Within r2SCAN meta-GGA, PdSc2O4 in P21/c is found to have a volume of 11.6 Å³/atom.

Within HSE06 hybrid DFT, tetragonal Cu2 Ga1 In1 S4 in I-4, tetragonal is found to have a volume of 20.2 Å³/atom.

Within DFT (PBEsol), hexagonal Ba1 Cu1 Mg1 in P-6m2, hexagonal is found to have a volume of 29.2 Å³/atom.

orthorhombic Cs2 S3 in Cmc2_1, orthorhombic was studied in r2SCAN meta-GGA, where its volume equals 35.1 Å³/atom. In the lab, it shows a volume of 34.21 Å³/atom (diffraction).

tetragonal Ge1 Li2 S4 Sr1 in I-42m, tetragonal was studied in r2SCAN meta-GGA, where its volume equals 21.1 Å³/atom. When it is measured, the volume is 20.73 Å³/atom (293 K, diffraction).

monoclinic Fe8 Hf3 In2 Zr3 in Cm, monoclinic was studied in DFT (PBEsol), where its volume equals 14.8 Å³/atom.

Within r2SCAN+rVV10, K4SnCl6 in R-3c is found to have a volume of 29.4 Å³/atom.

rhombohedral Ba2 Bi2 Br2 Ca1 Sr1 in R3m, rhombohedral was studied in r2SCAN+D4, where its volume equals 40.7 Å³/atom.

monoclinic As1 Au1 Se1 in P2_1/c, monoclinic was studied in r2SCAN+rVV10, where its volume equals 23.4 Å³/atom.

Within r2SCANh, LiCa3GdPd11O16 in Cm is found to have a volume of 11.8 Å³/atom.

Within r2SCAN meta-GGA, ZrNbAl6 in P4/mmm is found to have a volume of 16.6 Å³/atom.

Within EAM (force field), tetragonal Al2 Co1 Mo1 Ni2 in I4/mmm, tetragonal is found to have a volume of 13.8 Å³/atom.

Within r2SCAN+SOC, Hf2NbIn in Cmcm is found to have a volume of 20.6 Å³/atom.

Within r2SCAN+U, CoRh3O6 in R-3m is found to have a volume of 11.0 Å³/atom.

BaCrF6 in R-3m (+1% biaxial strain in the (0001) plane) was studied in r2SCAN+rVV10, where its volume equals 13.8 Å³/atom. Measurements on unstrained BaCrF6 (R-3m) find a volume of 13.83 Å³/atom (diffraction).

Within r2SCAN meta-GGA, orthorhombic Ag1 Nb1 O4 Sr1 in Pmc2_1, orthorhombic is found to have a volume of 15.4 Å³/atom.

Within r2SCAN meta-GGA, monoclinic Na2 Nb2 O12 Si3 in C2/c, monoclinic is found to have a volume of 13.3 Å³/atom.

orthorhombic Cr1 Ge1 N1 O1 in Pmc2_1, orthorhombic was studied in r2SCAN meta-GGA, where its volume equals 13.6 Å³/atom.

orthorhombic Ga2 Ir1 Zn1 in Cmcm, orthorhombic was studied in r2SCAN meta-GGA, where its volume equals 15.1 Å³/atom.

Within r2SCAN+U, monoclinic Fe1 Ni1 O8 P2 in P2_1/m, monoclinic is found to have a volume of 11.0 Å³/atom.

Within r2SCAN meta-GGA, orthorhombic Ge2 Zr1 in Cmcm, orthorhombic is found to have a volume of 18.3 Å³/atom. Experimentally, it has a volume of 17.78 Å³/atom (diffraction).

orthorhombic B1 Ni1 V1 in Cmcm, orthorhombic was studied in r2SCAN meta-GGA, where its volume equals 9.5 Å³/atom.

Sn9W4S23 in P3 was studied in HSE06+D3, where its volume equals 21.4 Å³/atom.

Within r2SCAN meta-GGA, monoclinic As1 B2 In4 N4 P1 in Cm, monoclinic is found to have a volume of 14.6 Å³/atom.

monoclinic H1 K1 O1 in P2_1, monoclinic was studied in DFT (PBEsol) (remark: doubtful: it relaxed to a cell whose proportions differ from the given one's by over 8%), where its volume equals 13.2 Å³/atom. When H1 K1 O1 (P21/c) is measured, the volume is 14.04 Å³/atom (diffraction).

monoclinic C2 Cr3 Mo1 Nb1 in Cm, monoclinic (uniaxial strain ∥ [001]: +2%) was studied in DFT (PBEsol), where its volume equals 10.6 Å³/atom.

orthorhombic Ag1 Ba1 La1 S3 in Cmcm, orthorhombic (uniaxial strain ∥ [001]: +3%) was studied in r2SCAN meta-GGA, where its volume equals 26.8 Å³/atom.

tetragonal Bi2 Hf4 Nb1 Pt1 in I4/mcm, tetragonal was studied in r2SCAN meta-GGA, where its volume equals 21.0 Å³/atom.

NiRh2F11 in Iba2 was studied in r2SCAN+U+rVV10, where its volume equals 13.5 Å³/atom.

rhombohedral Co2 La1 Rh1 in R-3m, rhombohedral was studied in SevenNet-0 (machine-learned potential), where its volume equals 18.3 Å³/atom.

Within r2SCAN+rVV10, tetragonal Al2 Ge1 N4 Zn1 in I-42m, tetragonal is found to have a volume of 10.8 Å³/atom.

tetragonal Au1 K1 S2 in P4/mbm, tetragonal was studied in r2SCAN+rVV10, where its volume equals 24.0 Å³/atom.